Computed values

crystal  space group  system  functional  mean atomic volume [Å³ per atom]  lab value
InAs  P42/mnm  -  HSE  30  InAs (F-43m): volume = 27.79 Å³/atom (diffraction)
Rh3Ni2W  #65  -  r²SCAN  13  -
IrMg3O5  #113  -  r²SCAN  10  -
BiSb3O8  #5  +3% isotropic strain within the (001) plane  r²SCAN  13  -
NaGdZn6Ni8(CN)32  I-4  -  r²SCAN  19  -
CsBe2Br5  C2  -  r²SCAN+rVV10  29  -
Lu2ScSiC  Cmcm  -  r²SCAN  19  -
Th2S3-type Ti2O3  #62  -  r²SCAN+U  9  Ti2O3 (R-3c): volume = 10.44 Å³/atom (diffraction)
Sc3AsS2  #12  -  PET-OMAD-S (machine-learned potential)  18  -
AlAg3P2  #6  -  r²SCAN+rVV10  18  -
Cu3Mg(OH)6Cl2  P-3m1  -  r²SCAN+rVV10  11  volume = 10.88 Å³/atom (293 K, diffraction)
V2Ta2NiCo6  #156  -  r²SCAN+rVV10  12  -
Cu2ScY  #38  -  r²SCAN  20  -
Bi2Sr2O2Te3  #12  -  MACE-MPA-0 (machine-learned potential)  29  -
CoCu2O3  #59  -  r²SCAN  10  volume = 9.98 Å³/atom (diffraction)
SnLa2Te  #166  -  PET-OMat-S (machine-learned potential)  35  -